First-principles data

antifluorite Li2Se | DFT-PBE | average linear thermal expansion coefficient at 300 K: 24.80 ×10⁻⁶ K⁻¹ | mode-averaged Grüneisen parameter at T = 300 K: 1.248 | heat capacity at constant pressure (300 K): 67.65 J/(mol K) | 298.15 K entropy: 77.04 J/(mol K) [experiment: heat capacity = 71.47 J/(mol K) (298.15 K), standard entropy = 71.13 J/(mol K) (298.15 K)]
fluorite-type SrCl2 (space group Fm-3m) | PET-OMAD-S (machine-learned potential) | average linear thermal expansion coefficient at 300 K: 23.50 ×10⁻⁶ K⁻¹ | mode-averaged Grüneisen parameter at T = 300 K: 1.794 | heat capacity at constant pressure (300 K): 74.85 J/(mol K) | 298.15 K entropy: 115.08 J/(mol K) [experiment: linear thermal expansion coefficient = 29 10⁻⁶/K (approximate, from initial measurements), heat capacity = 79.19 J/(mol K) (298 K), standard entropy = 115 J/(mol K) (298.15 K, evaluated compilation)]
CuAu-ordered Ga2AsP (space group P-4m2) | DFT-PBEsol | average linear thermal expansion coefficient at 300 K: 5.643 ×10⁻⁶ K⁻¹ | mode-averaged Grüneisen parameter at T = 300 K: 0.742 | heat capacity at constant pressure (300 K): 90.60 J/(mol K) | 298.15 K entropy: 118.36 J/(mol K) [experiment: GaP0.5As0.5 (alloy, F-43m): linear thermal expansion coefficient = 5.91 10⁻⁶/K (lattice constant measurements)]
tantalum arsenide TaAs (space group Fdd2) | PET-OMAD-S (machine-learned potential) | average linear thermal expansion coefficient at 300 K: 6.608 ×10⁻⁶ K⁻¹ | mode-averaged Grüneisen parameter at T = 300 K: 1.556 | heat capacity at constant pressure (300 K): 46.86 J/(mol K) | 298.15 K entropy: 61.94 J/(mol K)
K4HF3 (space group Pm-3m) | PET-OMAD-S (machine-learned potential) | average linear thermal expansion coefficient at 300 K: 41.46 ×10⁻⁶ K⁻¹ | mode-averaged Grüneisen parameter at T = 300 K: 1.702 | heat capacity at constant pressure (300 K): 189.12 J/(mol K) | 298.15 K entropy: 257.36 J/(mol K)
B2 MgAu | PET-OMAD-S (machine-learned potential) | average linear thermal expansion coefficient at 300 K: 21.17 ×10⁻⁶ K⁻¹ | mode-averaged Grüneisen parameter at T = 300 K: 2.389 | heat capacity at constant pressure (300 K): 49.34 J/(mol K) | 298.15 K entropy: 81.02 J/(mol K) [experiment: heat capacity = 49.8 J/(mol K) (290 to 373 K, mean over 17-100 C)]
rock-salt RbI | DFT-PBEsol | average linear thermal expansion coefficient at 300 K: 41.66 ×10⁻⁶ K⁻¹ | mode-averaged Grüneisen parameter at T = 300 K: 1.624 | heat capacity at constant pressure (300 K): 52.56 J/(mol K) | 298.15 K entropy: 118.26 J/(mol K) [experiment: linear thermal expansion coefficient = 43 10⁻⁶/K (NaCl type), Grüneisen parameter = 1.5 (expansion), heat capacity = 52.5 J/(mol K) (B1, 298.15 K), standard entropy = 118 J/(mol K) (cubic, 298 K)]
aluminum indium antimonide AlIn3Sb4 (space group P-43m) | DFT-PBEsol | average linear thermal expansion coefficient at 300 K: 4.854 ×10⁻⁶ K⁻¹ | mode-averaged Grüneisen parameter at T = 300 K: 0.556 | heat capacity at constant pressure (300 K): 191.28 J/(mol K) | 298.15 K entropy: 332.64 J/(mol K)
RbO3Br (space group R3m) | DFT-PBEsol (remark: doubtful) | average linear thermal expansion coefficient at 300 K: 54.91 ×10⁻⁶ K⁻¹ | mode-averaged Grüneisen parameter at T = 300 K: 1.592 | heat capacity at constant pressure (300 K): 110.05 J/(mol K) | 298.15 K entropy: 157.60 J/(mol K) [experiment: standard entropy = 159 J/(mol K) (hexagonal, 298 K)]
beryllium zinc selenide BeZn3Se4 (space group P-43m) | DFT-PBEsol | average linear thermal expansion coefficient at 300 K: 7.336 ×10⁻⁶ K⁻¹ | mode-averaged Grüneisen parameter at T = 300 K: 0.841 | heat capacity at constant pressure (300 K): 183.28 J/(mol K) | 298.15 K entropy: 259.76 J/(mol K)
Cr (space group Im-3m), at 8 GPa | DFT-PBE | average linear thermal expansion coefficient at 300 K: 5.751 ×10⁻⁶ K⁻¹ | mode-averaged Grüneisen parameter at T = 300 K: 1.530 | heat capacity at constant pressure (300 K): 22.43 J/(mol K) | 298.15 K entropy: 21.79 J/(mol K) [experiment: Cr (Im-3m) at ambient pressure: linear thermal expansion coefficient = 6 10⁻⁶/K (at STP), Grüneisen parameter = 1.3, standard entropy = 23.8 J/(mol K) (298.15 K, evaluated compilation); Cr (bcc, Im-3m) at ambient pressure: heat capacity = 23.9 J/(mol K) (298 K)]
rutile RuO2 | PET-OMAD-S (machine-learned potential) | average linear thermal expansion coefficient at 300 K: 3.585 ×10⁻⁶ K⁻¹ | mode-averaged Grüneisen parameter at T = 300 K: 0.957 | heat capacity at constant pressure (300 K): 53.94 J/(mol K) | 298.15 K entropy: 44.43 J/(mol K) [experiment: linear thermal expansion coefficient = 3.6 10⁻⁶/K (polycrystal, 293 K), heat capacity = 56.5 J/(mol K) (298 K)]
Ir3RhAl4 (space group Im-3m) | DFT-PBEsol | average linear thermal expansion coefficient at 300 K: 7.981 ×10⁻⁶ K⁻¹ | mode-averaged Grüneisen parameter at T = 300 K: 2.041 | heat capacity at constant pressure (300 K): 181.92 J/(mol K) | 298.15 K entropy: 213.12 J/(mol K)
Sn3SiC4 (space group P-43m) | PET-OMAD-S (machine-learned potential) | average linear thermal expansion coefficient at 300 K: 3.669 ×10⁻⁶ K⁻¹ | mode-averaged Grüneisen parameter at T = 300 K: 0.799 | heat capacity at constant pressure (300 K): 141.20 J/(mol K) | 298.15 K entropy: 142.40 J/(mol K)
Ge | DFT-PBEsol | average linear thermal expansion coefficient at 300 K: 5.922 ×10⁻⁶ K⁻¹ | mode-averaged Grüneisen parameter at T = 300 K: 0.711 | heat capacity at constant pressure (300 K): 23.23 J/(mol K) | 298.15 K entropy: 32.54 J/(mol K) [experiment: linear thermal expansion coefficient = 5.75 10⁻⁶/K (273 to 373 K), Grüneisen parameter = 0.7 (single crystal, from expansion and compressibility), heat capacity = 22.5 J/(mol K) (diamond, 300 K), standard entropy = 31.09 J/(mol K) (298.15 K, evaluated compilation)]
ZnTe (space group F-43m) | PET-OMAD-S (machine-learned potential) | average linear thermal expansion coefficient at 300 K: 8.366 ×10⁻⁶ K⁻¹ | mode-averaged Grüneisen parameter at T = 300 K: 0.865 | heat capacity at constant pressure (300 K): 48.36 J/(mol K) | 298.15 K entropy: 81.58 J/(mol K) [experiment: linear thermal expansion coefficient = 8.2 10⁻⁶/K (300 K), Grüneisen parameter = 0.07 (zincblende, low-temperature limit, from thermal expansion), heat capacity = 49.79 J/(mol K) (298 K), standard entropy = 82.12 J/(mol K) (298 K, from fit to measured heat capacities, calorimetry)]